1. Sb2 Sr1 (P2_1/m, No. 11): r2SCAN+rVV10 wavelength (dip in reflectance) 600 nm, reflectance (dip in reflectance) 46 %
2. RbTlS (R3m): GGA-PBEsol static permittivity 9.7
3. Cu2 S2 Se2 Sn1 Zn1 (Fmm2, No. 42): r2SCAN meta-GGA percent change of axes for 1 percent of volume (a) 0.36, percent change of axes for 1 percent of volume (b) 0.31, percent change of axes for 1 percent of volume (c) 0.33
4. F1 Sb1 Se2 Sr1 (P4/nmm, No. 129): r2SCAN+SOC (remark: The undoped crystal's own electrons and holes change the coefficient by 10 μV/K or more up to 10¹⁹ per cm³ at 300 K, up to 10¹⁹ at 600 K and up to 10²⁰ at 900 K, and the second set's often at heavier doping and lower temperature too. Those values, of which some even have their sign reversed, hang on the gap, and on giving electrons and holes the same relaxation time. r2SCAN usually makes a gap too narrow. HSE06 gives these bands a gap of 0.06 eV) undoped Seebeck coefficient (a, 300 K) 21 μV/K, undoped Seebeck coefficient (a, 600 K) 1 μV/K, undoped Seebeck coefficient (a, 900 K) -34 μV/K, undoped Seebeck coefficient (c, 300 K) 15 μV/K
5. RbAl(NH2)4 (P4/n): r2SCAN+rVV10 volume 9.2 Å³ per atom [measured: volume = 10.55 Å³/atom (diffraction)]
6. Tl5GaI6 (C2/m): r2SCAN+rVV10 electrons per atom (filled shells, I 5p) 5.2, band centre from the valence band top (filled shells, I 5p) -1.94 eV
7. Si1 Ta3 (P4_2/n, No. 86): r2SCAN meta-GGA rms displacement along one axis at 298 K (Ta) 0.058 Å, rms displacement along one axis at 298 K (Si) 0.062 Å
8. Mo2FePt (P4/mmm): r2SCAN meta-GGA resistivity times mean free path along worst axis 11.0 ×10⁻¹⁶ Ω m²
9. Al6 Fe2 Li1 Pd3 (C2/m, No. 12): PBEsol+DMFT at 600 K with a fixed double counting magnetic ions' share of the states at the poorer edge of the gap by DMFT, taken as 0 if there is no gap or a wide band sets it 0.00 %
10. Al1 Ba1 F6 Na1 (Pna2_1, No. 33): r2SCAN meta-GGA electrons per atom (filled shells, Ba 5p) 5.9, band centre from the valence band top (filled shells, Ba 5p) -8.20 eV, electrons per atom (filled shells, Al 3p) 0.5, band centre from the valence band top (filled shells, Al 3p) -2.62 eV, electrons per atom (filled shells, F 2p) 5.8, band centre from the valence band top (filled shells, F 2p) -1.30 eV
11. Cu2 Ga1 In1 Te4 (I-4, No. 82): r2SCAN+rVV10 elastic constant (C11) 75.4 GPa, elastic constant (C12) 44.7 GPa, elastic constant (C13) 44.4 GPa, elastic constant (C33) 75.0 GPa, elastic constant (C44) 33.1 GPa, elastic constant (C66) 33.6 GPa
12. Al3 Co4 Hf1 (P4/mmm, No. 123): r2SCAN meta-GGA energy of formation -0.50 eV per atom
13. monoclinic CoAs2, electrons as charge carriers: HSE06+SOC Seebeck coefficient at 600 K (doping 1e+18 per cm³) 9 μV/K, Seebeck coefficient at 600 K (doping 1e+19 per cm³) -277 μV/K, Seebeck coefficient at 600 K (doping 1e+20 per cm³) -294 μV/K, Seebeck coefficient at 600 K (doping 1e+21 per cm³) -134 μV/K
14. Ba3 In2 Mo1 O9 (P-3m1, No. 164): r2SCAN meta-GGA energy above hull 8 meV/atom, cohesive energy 5.34 eV/atom, density 6.77 g/cm³
15. O3 Sn1 Zr1 (R-3, No. 148), at T = 300 K: r2SCAN+rVV10 lattice thermal conductivity 11 W/(m K), isotopically pure lattice thermal conductivity 11 W/(m K), lattice thermal conductivity in 100 nm grains 5.0 W/(m K), lattice thermal diffusivity 5.7 mm²/s, isochoric heat capacity 1.94 MJ/(m³ K), heat capacity weighted anharmonic linewidth percent of frequency 2.1
16. Br2 Ce1 Cl1 (P2_1/m, No. 11): r2SCAN+U volume 29.5 Å³ per atom
17. Hf1 Sn1 Ta2 (P2_1/m, No. 11): r2SCAN meta-GGA electrons per atom (filled shells, Sn 5p) 3.1, band centre from the Fermi level (filled shells, Sn 5p) -3.18 eV
18. Bi1 Se1 Te1 (C2/m, No. 12): r2SCAN+rVV10 rms displacement along one axis at 0 K (Bi) 0.040 Å, rms displacement along one axis at 0 K (Te) 0.042 Å, rms displacement along one axis at 0 K (Se) 0.046 Å
19. Ge1 P4 Sr3 (Pnma, No. 62): r2SCAN+rVV10 volume 24.9 Å³ per atom
20. BaCl2·H2O (Pnma, No. 62): r2SCAN with HSE06 band edges (remark: only lower bounds) p type limit above valence band 0.84 eV
21. Be1 F6 Sn2 (C2/c, No. 15): r2SCAN+rVV10 energy above hull 10 meV/atom, cohesive energy 4.59 eV/atom, density 4.47 g/cm³, formation energy with spin-orbit coupling -2.788 eV/atom
22. N3 Sc2 Ta1 (P6_3/mmc, No. 194): r2SCAN meta-GGA energy of formation -1.98 eV per atom
23. Ge2 Se1 Te1 (R3m, No. 160): r2SCAN+rVV10 switching barrier upper bound 50.5 meV/atom, polar well depth upper bound -11.9 meV/atom, ideal switching field upper bound 13.2 MV/cm, non-polar reference's energy above the crystal -11.9 meV/atom
24. Hg3 Te4 Zn1 (P-43m, No. 215): r2SCAN meta-GGA volume 33.6 Å³ per atom
25. Ba1 Cd1 O6 Se2 (Pnma, No. 62): r2SCAN meta-GGA mean Bader charge (Ba) 1.70 e, mean Bader charge (Cd) 1.38 e, mean Bader charge (Se) 1.98 e, mean Bader charge (O) -1.17 e
26. Ag2Mo2O7 (P-1), S on O's site, site 2i at 0.14 0.75 0.84: r2SCAN with HSE06 band edges (remark: further charges may be stable) transition level above valence band (+4/+3) 0.25 eV, transition level below conduction band (+4/+3) 2.83 eV, transition level above valence band (+3/+2) 0.36 eV, transition level below conduction band (+3/+2) 2.73 eV, transition level above valence band (+2/+1) 0.67 eV, transition level below conduction band (+2/+1) 2.42 eV
27. Al2 Au6 Sn1 (C2/m, No. 12): r2SCAN meta-GGA mean Bader charge (Au) -0.79 e, mean Bader charge (Al) 1.95 e, mean Bader charge (Sn) 0.84 e
28. Na–InP(100) interface: r2SCAN with HSE06 band edges (remark: this method failed a lab check: a barrier's change between two contacts on one III–V crystal; this method failed a lab check: a barrier's change between two nitrides or other such compounds on Si or Ge) electron barrier 0.18 eV, hole barrier 1.15 eV
29. La3CuSnSe7 (P63), Sn vacancy: HSE06 hybrid DFT transition level above valence band (-2/-4) 1.51 eV, transition level below conduction band (-2/-4) 0.67 eV
30. ML h-BN contacted by ZrN(100): r2SCAN+rVV10 unrelaxed work of separation 0.520 J/m², spacing 3.113 Å, work function of the contact 2.146 eV, change of vacuum level on adding the sheet -0.298 eV
31. InGa4Sb2P3 (Cm): r2SCAN+D3(BJ)-ATM energy of formation -0.32 eV per atom
32. CaFe3Al9 (C2/m): r2SCAN meta-GGA field gradient Vzz (Ca) 1.31 ×10²¹ V/m², field gradient's asymmetry (Ca) 0.83, quadrupole coupling size (Ca) 1.29 MHz, highest NQR line (Ca) 0.256 MHz